composition	conventional cell volume (measured) [Å³]
Ag2HgS2 (P21/c, Z = 2, diffraction)	203.4
Ru3Sn7 (D8f, Im-3m, Z = 4)	817.4